DFT results

| Crystal | Space group | System | Theory | Remark | Result | experiment |
|---|---|---|---|---|---|---|
| Sc2AlN3 | P-3m1 | +2% biaxial strain in the (10-10) plane | GGA-PBEsol | - | volume 10.5 Å³/atom | - |
| monoclinic BrGaI$_{2}$ | P2$_{1}$/c, #14 | anion: I | r2SCAN+D4 | - | energy of hydrolysis to HI 0.08 eV per H₂O | - |
| α-elemental bismuth | - | at 4 GPa | GGA-PBEsol | - | lattice constant a 4.446 Å; lattice constant c 11.13 Å; density 10.93 g/cm³; mean distance to the nearest neighbour 3.047 Å; shortest distance from Bi to its first shell of neighbours 3.047 Å; longest distance from Bi to its first shell of neighbours 3.297 Å | Bi (R-3m) at ambient pressure: a = 4.533, c = 11.797 Å (4 K, diffraction); Bi (rhombohedral, R-3m) at ambient pressure: density 9.8 g/cm³ (298 K) |
| NiFe2TiO6 | Imma | - | r2SCAN+U | - | formation energy -2.03 eV/atom | - |
| BaSbS2I | Cmcm | - | an independent-particle absorption spectrum (r2SCAN, shifted to HSE06's gap) | - | photon energy at which absorption reaches 1 per μm 2.36 eV; electronic permittivity by independent particles 5.75; spread of the onset of absorption between polarisations 0.30 eV; theoretical height of the onset of absorption above the band gap 0.42 eV | - |
| zinc-doped GaAs with a dopant concentration of 10^17.6 cm⁻³, annealed at 500 °C after growth at 1000 °C, an anion share of 0.3 and a hydrogen partial pressure of 10^−2 bar | - | - | Our DFT code (r2SCAN) | an upper limit | log10 of the compensating charge per cm³ 12 | - |
| AuCu3-type Sn$_{3}$Y | Pm-3m, #221 | - | GGA-PBEsol | - | density of states within about 0.2 eV of the Fermi level 0.547 states/eV per atom; mean Fermi velocity 7.361 10⁵ m/s; Drude plasma energy (mean over directions) 7.504 eV; resistivity times mean free path, ρλ (mean over directions) 9.003 10⁻¹⁶ Ω m² | - |
| rhombohedral Cl$_{2}$CsNa | R-3m, #166 | - | GGA-PBE | - | hole mass (harmonic mean over directions) 1.417 m_e; shear modulus (Hill average) 7.38 GPa; Young's modulus (Hill average) 19.20 GPa; elastic constant C11 21.86 GPa; elastic constant C12 11.81 GPa | - |
| trigonal F$_{2}$O$_{3}$Si$_{2}$ | P321, #150 | - | GGA-PBE | - | density 1.95 g/cm³; cohesive energy 5.90 eV/atom | - |
| tetragonal AgDySb$_{2}$ | P4/nmm, #129 | - | GGA-PBE | 4f moments left out | magnetic moment 0.00 μB/atom | saturation moment per atom 2.525 μB (in a saturating field, in the basal plane, 2 K, magnetisation) |
| hexagonal CLiTi$_{2}$ | P6$_{3}$/mmc, #194 | - | r²SCAN | - | magnetic moment 0.00 μB/atom | - |
| trigonal RbLiCd$_2$Bi$_2$ | P$\bar{3}$m1 | temperature: 300, doping: 20 | GGA-PBEsol | - | complexity factor with 10²⁰ electrons per cm³ at 300 K 2.6; ratio of the best axis's peak power factor with electrons at 300 K to the worst axis's at that doping 15.5; complexity factor with 10²⁰ holes per cm³ at 300 K 7.9; ratio of the best axis's peak power factor with holes at 300 K to the worst axis's at that doping 4.0; two-signed Seebeck coefficient at 300 K 0 μV/K | - |
| trigonal C$_{3}$Hf$_{2}$Ta | P-3m1, #164 | - | GGA-PBEsol | - | density of states within about 0.2 eV of the Fermi level 0.234 states/eV per atom; shear modulus (Hill average) 213.7 GPa; Young's modulus (Hill average) 511.4 GPa; elastic constant C11 557.2 GPa; elastic constant C12 132.7 GPa; elastic constant C13 152.8 GPa | - |
| orthorhombic F$_{7}$LiMn$_{2}$Ni | Imma, #74 | - | r2SCAN+U | the magnetic order is undecided | magnetic moment 0.00 μB/atom | - |
| RuTeSe | Pmn21 | - | r2SCAN+rVV10 | - | volume 20.6 Å³/atom | - |
| monoclinic BeN$_{3}$Re | Cc, #9 | temperature: 300, grain: 50 | Boltzmann equation in PET-MAD, on a structure that the potential relaxed and DFT didn't | - | mean lattice thermal conductivity at 300 K by the Boltzmann equation in a learned potential 10.73 W/(m K); lattice thermal conductivity in its best direction at 300 K by the Boltzmann equation in a learned potential 13.01 W/(m K); lattice thermal conductivity in its worst direction at 300 K by the Boltzmann equation in a learned potential 8.86 W/(m K); ratio of the best direction's lattice thermal conductivity to the worst's at 300 K by the Boltzmann equation in a learned potential 1.47; mean lattice thermal conductivity with one isotope of each element at 300 K by the Boltzmann equation in a learned potential 10.76 W/(m K); mean width of the phonons, as a share of their frequency, at 300 K by the Boltzmann equation in a learned potential 1.4 % | - |
| Sc2Zr3AgSb3 | P63/mcm | - | GGA-PBE | - | largest atomic moment 0.24 μB; magnetisation 0.00 T; size of the spin polarisation at Fermi level 0.0 %; lead of parallel spins over the best other order -3 meV per magnetic atom | - |
| cubic PtSiSr | P2$_{1}$3, #198 | - | r²SCAN | - | density 7.48 g/cm³; energy above competing phases -153 meV/atom; cohesive energy 5.14 eV/atom; states at Fermi level 0.17 per eV per atom | - |
| rhombohedral InS$_{2}$Sc | R-3m, #166 | - | r2SCAN+rVV10 | without LO-TO splitting | highest zone-center phonon 319 cm-1 | - |
| ZnSe, doped with 10^15.87 cm⁻³ N, grown at 1000 °C with anion share 0.45 and 10^0 bar of hydrogen | - | - | VASP (PBEsol with hybrid band edges) | in holes, at the solubility limit | log10 of the doping limit per cm³ 16.41 | - |
| orthorhombic Al$_{5}$Cs$_{2}$F$_{17}$ | Amm2, #38 | - | a learned potential, on a structure that the potential relaxed and DFT didn't | - | volume by a learned potential, on a structure that it relaxed and DFT didn't 13.94 Å³ per atom; formation energy by a learned potential, on a structure that it relaxed and DFT didn't -3.752 eV per atom; energy above rivals by a learned potential, on a structure that it relaxed and DFT didn't 59 meV per atom | - |
| Gd2Ni2Al | Immm | - | r²SCAN | - | volume 19.0 Å³/atom | - |
| tetragonal MgPd$_{2}$Zn | P4/mmm, #123 | - | phonons alone in PBEsol, at 300 K | - | mean free path of electrons at 300 K 32.4 nm | - |
| tetragonal AlInTe$_{2}$ | I4/mcm, #140 | - | r2SCAN+rVV10 | - | density 5.44 g/cm³; energy above competing phases -10 meV/atom; cohesive energy 3.30 eV/atom | - |
| LaIrSi | P213 | - | HSE | - | theoretical band gap 0.00 eV | band gap 0 eV (LaIrSi (ZrOS) type, a metal, no gap) |
| BaOsCl6 | R-3m | - | r2SCAN+rVV10 | - | formation energy -1.54 eV/atom | - |
| BP | R3m | - | PBE0 | - | theoretical band gap 2.67 eV | BP (zinc blende, F-43m): band gap 2.0 eV |
| rhombohedral Bi$_{3}$InTe$_{6}$ | R3m, #160 | - | r2SCAN+rVV10 | - | magnetic moment 0.00 μB/atom | - |
| tetragonal MgO$_{3}$Zn$_{2}$ | I-4m2, #119 | - | PBE+D4 | - | hole mass (harmonic mean over directions) 0.654 m_e | - |
| fluorite cadmium difluoride | Fm-3m, #225 | - | GW (G₀W₀@PBE) | - | theoretical smallest direct gap 6.208 eV | smallest direct gap 8.4 eV |
| trigonal C$_{3}$Ta$_{2}$Zr | P-3m1, #164 | - | PET-OMat-S (machine-learned potential) | - | formation energy -0.77 eV/atom | - |
| trigonal dicesium oxide (Cs$_{2}$O) | P-3m1, #164 | - | r2SCAN+rVV10 | - | density-of-states mass of the electrons 0.39 mₑ; electron mass in the lightest direction 0.38 mₑ; electron mass in the heaviest direction 0.43 mₑ; electrons' distance to the next band at their edge 2.24 eV; density-of-states mass of the holes 5.64 mₑ; hole mass in the lightest direction 1.30 mₑ | - |